{"compound": "cubic Mg3TiNi2", "space_group": "Fd-3m", "method": "r2SCAN", "shear elastic modulus [GPa]": 53, "Young's modulus [GPa]": 133}
{"compound": "tetragonal MnPd7Te2", "space_group": "I4/mmm", "method": "r2SCAN", "shear elastic modulus [GPa]": 35.8, "Young's modulus [GPa]": 98.5, "Poisson's ratio (μ)": 0.37, "D_calc [g/cm3]": 9.85, "hydrostatic bulk modulus [GPa]": 131, "universal anisotropy index (5G_V/GR + KV/KR − 6)": 1.3}
{"compound": "rhombohedral Sr3Y3ScS8", "space_group": "R-3m", "method": "r2SCAN", "shear elastic modulus [GPa]": 41.8, "Young's modulus [GPa]": 103, "Poisson's ratio (μ)": 0.24, "D_calc [g/cm3]": 3.72, "hydrostatic bulk modulus [GPa]": 65.7, "universal anisotropy index (5G_V/GR + KV/KR − 6)": 0.69}
{"compound": "triclinic BaBiVO5", "space_group": "P-1", "method": "r2SCAN", "shear elastic modulus [GPa]": 22.2, "Young's modulus [GPa]": 54.1, "Poisson's ratio (μ)": 0.22, "D_calc [g/cm3]": 5.74, "hydrostatic bulk modulus [GPa]": 29.2, "universal anisotropy index (5G_V/GR + KV/KR − 6)": 3.3}
{"compound": "monoclinic Sc5Ge2", "space_group": "C2/c", "method": "r2SCAN", "shear elastic modulus [GPa]": 43}
{"compound": "CuAu-type CuGaSe2", "method": "r2SCAN", "shear elastic modulus [GPa]": 32, "Young's modulus [GPa]": 83}
{"compound": "rhombohedral Sr3SnS4", "space_group": "R-3m", "method": "r2SCAN", "shear elastic modulus [GPa]": 33, "Young's modulus [GPa]": 82}
{"compound": "rhombohedral KTi4Se8", "space_group": "R-3m", "method": "r2SCAN+rVV10", "shear elastic modulus [GPa]": 16, "Young's modulus [GPa]": 39}
{"compound": "MgAg2In", "space_group": "Fm-3m", "method": "r2SCAN", "shear elastic modulus [GPa]": 26.0, "Young's modulus [GPa]": 70.3, "Poisson's ratio (μ)": 0.35, "D_calc [g/cm3]": 7.87, "hydrostatic bulk modulus [GPa]": 80.1, "universal anisotropy index (5G_V/GR + KV/KR − 6)": 7.0}
{"compound": "orthorhombic Ni6ZnAl5", "space_group": "Cmmm", "method": "r2SCAN", "shear elastic modulus [GPa]": 75.5, "Young's modulus [GPa]": 198, "Poisson's ratio (μ)": 0.31, "D_calc [g/cm3]": 6.53, "hydrostatic bulk modulus [GPa]": 175, "universal anisotropy index (5G_V/GR + KV/KR − 6)": 2.8}
{"compound": "TlBaCaY(C2O4)4·8H2O", "space_group": "I-4", "method": "r2SCAN+rVV10", "shear elastic modulus [GPa]": 9, "Young's modulus [GPa]": 24}
{"compound": "NiCoMnSe3", "space_group": "P21/m", "method": "r2SCAN+rVV10", "shear elastic modulus [GPa]": 20.0, "Young's modulus [GPa]": 49.5, "Poisson's ratio (μ)": 0.24, "D_calc [g/cm3]": 5.96, "hydrostatic bulk modulus [GPa]": 28.2, "universal anisotropy index (5G_V/GR + KV/KR − 6)": 2.6}
{"compound": "tetragonal Sr2NbVO6", "space_group": "I4/m", "method": "r2SCAN+U", "shear elastic modulus [GPa]": 94.1, "Young's modulus [GPa]": 238, "Poisson's ratio (μ)": 0.27, "D_calc [g/cm3]": 5.54, "hydrostatic bulk modulus [GPa]": 170, "universal anisotropy index (5G_V/GR + KV/KR − 6)": 0.19}
{"compound": "orthorhombic Y2Cu2Zn", "space_group": "Immm", "method": "r2SCAN", "shear elastic modulus [GPa]": 25.4, "Young's modulus [GPa]": 68.8, "Poisson's ratio (μ)": 0.35, "D_calc [g/cm3]": 6.29, "hydrostatic bulk modulus [GPa]": 78.5, "universal anisotropy index (5G_V/GR + KV/KR − 6)": 0.98}
{"compound": "Hf2CoP", "space_group": "P21/m", "method": "r2SCAN", "shear elastic modulus [GPa]": 95.0, "Young's modulus [GPa]": 241, "Poisson's ratio (μ)": 0.27, "D_calc [g/cm3]": 11.6, "hydrostatic bulk modulus [GPa]": 173, "universal anisotropy index (5G_V/GR + KV/KR − 6)": 0.37}
{"compound": "rhombohedral CdZnTeSe", "space_group": "R3m", "method": "r2SCAN", "shear elastic modulus [GPa]": 20, "Young's modulus [GPa]": 52}
{"compound": "cubic Bi12SnO20", "space_group": "I23", "method": "r2SCAN", "shear elastic modulus [GPa]": 33.8, "Young's modulus [GPa]": 85.5, "Poisson's ratio (μ)": 0.26, "D_calc [g/cm3]": 9.06, "hydrostatic bulk modulus [GPa]": 60.1, "universal anisotropy index (5G_V/GR + KV/KR − 6)": 0.51}
{"compound": "příbramite (CuSbSe2)", "space_group": "Pnma", "method": "r2SCAN+rVV10", "shear elastic modulus [GPa]": 24.7, "Young's modulus [GPa]": 63.5, "Poisson's ratio (μ)": 0.28, "D_calc [g/cm3]": 6.06, "hydrostatic bulk modulus [GPa]": 48.9, "universal anisotropy index (5G_V/GR + KV/KR − 6)": 0.20, "measured": "Young's modulus = 53 GPa"}
{"compound": "L12 Mn3Sb", "method": "r2SCAN", "shear elastic modulus [GPa]": 43.0, "Young's modulus [GPa]": 107, "Poisson's ratio (μ)": 0.25, "D_calc [g/cm3]": 7.31, "hydrostatic bulk modulus [GPa]": 70.5, "universal anisotropy index (5G_V/GR + KV/KR − 6)": 0.05}
{"compound": "rhombohedral Sc2Hf2Rh3", "space_group": "R-3m", "method": "r2SCAN", "shear elastic modulus [GPa]": 58.2, "Young's modulus [GPa]": 152, "Poisson's ratio (μ)": 0.31, "D_calc [g/cm3]": 9.46, "hydrostatic bulk modulus [GPa]": 131, "universal anisotropy index (5G_V/GR + KV/KR − 6)": 0.85}
{"compound": "hexagonal Mo4GaAlC2", "space_group": "P-6m2", "method": "r2SCAN", "shear elastic modulus [GPa]": 113.2, "Young's modulus [GPa]": 286}
{"compound": "tetragonal ScHfZr2O", "space_group": "P4/mmm", "method": "r2SCAN", "shear elastic modulus [GPa]": 68.3, "Young's modulus [GPa]": 173, "Poisson's ratio (μ)": 0.26, "D_calc [g/cm3]": 7.61, "hydrostatic bulk modulus [GPa]": 122, "universal anisotropy index (5G_V/GR + KV/KR − 6)": 0.35}
{"compound": "tetradymite-type Sb2Te2Se", "space_group": "R-3m", "method": "r2SCAN+rVV10", "shear elastic modulus [GPa]": 19.9, "Young's modulus [GPa]": 49.3, "Poisson's ratio (μ)": 0.24, "D_calc [g/cm3]": 6.18, "hydrostatic bulk modulus [GPa]": 28.0, "universal anisotropy index (5G_V/GR + KV/KR − 6)": 1.7, "measured": "bulk modulus = 44 GPa (powder, high-pressure X-ray diffraction)"}
{"compound": "tetragonal YbCr2Si2", "space_group": "I4/mmm", "method": "r2SCAN", "shear elastic modulus [GPa]": 63.5, "Young's modulus [GPa]": 153, "Poisson's ratio (μ)": 0.21, "D_calc [g/cm3]": 6.54, "hydrostatic bulk modulus [GPa]": 86.3, "universal anisotropy index (5G_V/GR + KV/KR − 6)": 0.47}